[r²SCAN] CaPdP [Pmc21]: Fermi-level density of states = 0.036 per eV per atom
[r²SCAN] RbPbSbCl6 [P312], at 0.5 GPa: V/N = 34 Å³/atom
[r²SCAN+U+rVV10] CuN₄O₁₀ [P2₁/m, monoclinic]: V/N = 12 Å³/atom
[r²SCAN] Rb2ZrTe3O12 [R-3m]: E_above_hull = 0.0 meV per atom, atomization energy per atom = 4.44 eV per atom, mass density = 5.07 g/cm^3, E_form (SOC) = -1.752 eV per atom
[r²SCAN with HSE06 band edges] Sc₂(CN₂)₃ (scandium carbodiimide) [R3̄c, rhombohedral], Mn_Sc: (1+/0) level relative to the valence band maximum = 1.53 eV, (1+/0) level's depth below the conduction band minimum = 3.14 eV, (0/1-) level relative to the valence band maximum = 2.08 eV, (0/1-) level's depth below the conduction band minimum = 2.59 eV
[a hydrogen-like model (on r²SCAN+rVV10's band mass)] InAl2As3 [Cc], Hg on In's site (remark: a hydrogen-like estimate): acceptor ionization energy ΔEA from the valence band edge = 0.04 eV, deepest defect transition level, from the nearer of the VBM and CBM = 0.04 eV
[r²SCAN] ZnTlAsSe [R3m, rhombohedral] (remark: without LO-TO splitting): highest Γ-point phonon frequency = 219 cm^-1
[r²SCAN+rVV10] NbOTe₄Cl₄ [P1̄, triclinic]: E_above_hull = 4 meV per atom, atomization energy per atom = 3.58 eV per atom, mass density = 4.37 g/cm^3, E_form (SOC) = -1.094 eV per atom
[HSE] BaTiSe3 [I4/mcm]: computed minimum direct band gap = 0.553 eV; vs experimental value: BaTiSe3 (P31c): band gap = 0.2 eV (lowest absorption edge in polarised infrared transmission)
[r²SCAN+rVV10] SiH₄Se [Amm2, orthorhombic]: mean Si Bader volume = 7.4 Å³, mean H Bader volume = 11.5 Å³, mean Se Bader volume = 39.1 Å³
[SevenNet-0 (machine-learned potential)] CdCoNiPb [F-43m]: V/N = 16 Å³/atom
[r²SCAN] SrMgPd2Zn2 [P-3m1]: V/N = 20 Å³/atom
[r²SCAN with HSE06 band edges] Y₃Ge₅ on InAs(001) (remark: this method failed a lab check: a barrier's change between two contacts on one III–V crystal; this method failed a lab check: a barrier's change between two nitrides or other such compounds on Si or Ge): barrier height ΦBn = -0.67 eV, barrier height ΦBp = 0.92 eV
[r²SCAN] Pt₁₂Al₃Sb [P4/mmm, tetragonal]: computed band-gap energy = 0.0 eV
[HSEsol] LaC₂ (lanthanum dicarbide) [Fm3̄m, cubic], lattice parameters set to LaN₂ values: computed band-gap energy = 0.0 eV; vs experimental value: unstrained LaC2 (tI6 (CaC2 type), I4/mmm): band gap = 0 eV (a metal, no gap)
[GGA-PBEsol] CrRhNi₂ [F222, orthorhombic], (001) biaxial strain, ε = +1.2% (remark: doubtful: it relaxed to a cell whose proportions differ from the given one's by over 8%): R at 589 nm = 74.57 %, 589 nm refractive index = 3.519, imaginary refractive index (589 nm) = 5.909, 193 nm refractive index = 0.858, imaginary refractive index (193 nm) = 2.016
[r²SCAN] Sc₆ZrSe₈ [Fm3̄m, cubic]: net magnetic moment μ = 0.0 μB per atom
[r²SCAN] La₅Al₃ [I4/mcm, tetragonal]: ρ × λ (worst axis) = 31.7 ×10⁻¹⁶ Ω m², transport spin polarisation = 9 %
[r²SCAN-L] CoNi₅ [C2/m, monoclinic], (001) biaxial strain, ε = +2%: net magnetic moment μ = 0.8 μB per atom
[r²SCAN] Ti₄Ir₃ [P1̄, triclinic]: bulk modulus K = 221 GPa
[r²SCAN+rVV10] C–H glass (51 at.% C and 49 at.% H, 1.536 g/cm3) (remark: a learned potential made the glass; this method failed its lab check; its conductivities tend to be low): κAF at 300 K = 0.689 W/m·K, thermal diffusivity coefficient at 300 K = 0.390 mm²/s
[GGA-PBEsol] Ba₄Pb₂HfO₈ [I4/mmm, tetragonal] (remark: doubtful: the cell and its end members may not have kept one structure): enthalpy of mixing ΔH_mix from the Fm3̄m end members Ba₆HfO₈ and Pb₆HfO₈ = -22.11 meV per atom
[r²SCAN+rVV10 with HSE06 band edges] Si(100)/Bi₂O₃(101̄) junction: valence band offset (Si relative to Bi₂O₃) = 1.61 eV
[r²SCAN] ZnIn₄Sn [P2₁/c, monoclinic]: electric field gradient Vzz at Zn = 2.41 ×10²¹ V/m², zinc electric field gradient (EFG) asymmetry parameter = 0.78, Zn quadrupolar coupling magnitude = 7.12 MHz, highest-frequency Zn NQR line = 1.95 MHz, electric field gradient Vzz at Sn = -5.73 ×10²¹ V/m², tin electric field gradient (EFG) asymmetry parameter = 0.64
[r²SCAN] TaZn₂In [P4/mmm, tetragonal]: N(EF) with SOC = 0.22 per eV per atom
[r²SCAN] Nb₄WRh [P2/m, monoclinic]: reflectance at 450 nm = 58 %, reflectance at 550 nm = 64 %, reflectance at 633 nm = 69 %, reflectance at 650 nm = 69 %
[r²SCAN+U] K₂MnF₅·H₂O [P2₁/m, monoclinic]: √⟨u_a²⟩ of O at 298 K = 0.187 Å, rms displacement u_rms of O along [010] at T = 298 K = 0.154 Å, u_rms of O along c at 298 K = 0.201 Å, √⟨u_a²⟩ of H at 298 K = 0.206 Å, rms displacement u_rms of H along [010] at T = 298 K = 0.181 Å, u_rms of H along c at 298 K = 0.215 Å
[r²SCAN + SOC] Ni₂Rh₃ [C2/m, monoclinic]: spin contribution to the magnetization = 0.63 T
[PET-OMAD-S (machine-learned potential)] LaGa₆AlN₈ [P4̄2m, tetragonal]: G_VRH = 55.24 GPa, isotropic Young's modulus in the Voigt–Reuss–Hill (VRH) scheme = 148.5 GPa, C11 = 222.9 GPa, C12 = 126.0 GPa, C13 = 131.2 GPa, C33 = 204.3 GPa
[r²SCAN+rVV10] SrGaAs [Pnma, orthorhombic], T = 300 K: cubic anharmonic force as a percentage of the harmonic force at classical thermal displacements = 21, Γ_4ph as a percentage of Γ_total for heat-carrying phonons = 5, coherence contribution to lattice thermal conductivity in percent = 5
[r²SCAN] Hf₃Ru₃GeSi₂ [P6̄2m, hexagonal]: formation energy per atom = -0.9 eV per atom
[revPBE] TbPO4 [I41/amd] (remark: the highest polar mode's): frequency of the q = 0 transverse optical mode = 993 cm^-1